Q: What does r2SCAN+rVV10 give for amorphous Zn54In46 oxide (remark: a learned potential made the glass)?
A: The ε_∞ is 4.54 and the static dielectric constant is 14.5.

Q: What does r2SCAN give for SrNiPdSi2 in I-4m2, No. 119?
A: The zz component of the Si electric-field-gradient tensor in its principal axis system is 2.62 ×10²¹ V/m² and the quadrupole asymmetry parameter for silicon is 0.19.

Q: What does r2SCAN+rVV10 give for Be3AlPON4 in P21, No. 4?
A: The G-modulus is 168 GPa and the Young modulus is 403 GPa.

Q: What does B3LYP give for EuO in Fm-3m?
A: The elastic constant C33 is 173 GPa, the elastic constant C44 is 57.0 GPa and the elastic constant C66 is 57.0 GPa.
In experiments on it, the C44 is 54.2 GPa (single crystal, 78 K, ultrasonic velocities).

Q: What does HSE06 give for the (101) surface of Ru3ZnSi2 in P4/mmm, No. 123 (11.1 Å film)?
A: The workfunction is 4.42 eV.

Q: What does r2SCAN give for ErCo12B6 in R-3m?
A: The elastic constant C11 is 363 GPa, the elastic constant C12 is 163 GPa, the elastic constant C13 is 128 GPa, the elastic constant C33 is 394 GPa, the elastic constant C44 is 131 GPa and the elastic constant C14 is -23.9 GPa.

Task: estimate the r2SCAN result for Li2Ti6O13 in C2/m (at 300 K).
Answer: upper cut-off frequency enclosing 50% of the integrated spectral thermal conductivity κ(ω) 70 cm^-1 and upper cut-off frequency enclosing 90% of the integrated spectral thermal conductivity κ(ω) 265 cm^-1

Q: What does r2SCAN+rVV10 give for PtPTe in Pbcn, No. 60?
A: The E_hull is 196 meV/atom, the energy of cohesion is 4.47 eV per atom, the density ρ is 8.60 g/cm3 and the DFT+SOC formation energy is -0.388 eV per atom.

Task: estimate the r2SCAN with spin–orbit coupling result for Cs2ReI5Br in I4mm, No. 107.
Answer: anisotropy constant K 0.27 MJ/m³ and magneto-crystalline anisotropy energy E_MCA 0.60 meV per magnetic atom

Task: estimate the r2SCAN result for Al3BNP3 in Cm (at 2 GPa) (remark: without LO-TO splitting).
Answer: ω_max(Γ) 700 cm^-1

Q: What does r2SCAN give for ErZnGa in P63/mmc, No. 194?
A: The imaginary part of the dielectric constant due to interband transitions at 3 eV is 11 and the imaginary part of the dielectric constant due to interband transitions at 5 eV is 10.

Task: estimate the HSE06 result for CaHfSi2O7 in C2, No. 5.
Answer: calculated E_g (direct) 6.952 eV

Task: estimate the r2SCAN+rVV10 result for GdI2 in R3m, No. 160.
Answer: unsigned on-site spin magnetic moment (Gd, w/ SOC) 7.39 μ_B and net spin magnetisation including spin-orbit coupling 7.98 μB per formula unit

Q: What does r2SCAN+U shifted to the HSE06 gap give for MgScVO4 in C2/m, No. 12?
A: The static index of refraction (electronic only) is 1.96, the ion-clamped dielectric constant is 3.83, the index of refraction at 589 nm is 2.02, the long-wavelength Δn is 0.100, the birefringence Δn at 589 nm is 0.176 and the Abbe no. is 14.

Task: estimate the r2SCAN result for YScZr2P4 in P2/m.
Answer: elastic constant C11 213 GPa, elastic constant C12 58.2 GPa, elastic constant C13 80.7 GPa, elastic constant C22 214 GPa, elastic constant C23 80.7 GPa and elastic constant C33 191 GPa

Task: estimate the r2SCAN result for Sc2SbS in Pnma, No. 62.
Answer: N(E_F) including spin-orbit coupling 0.36 per eV per atom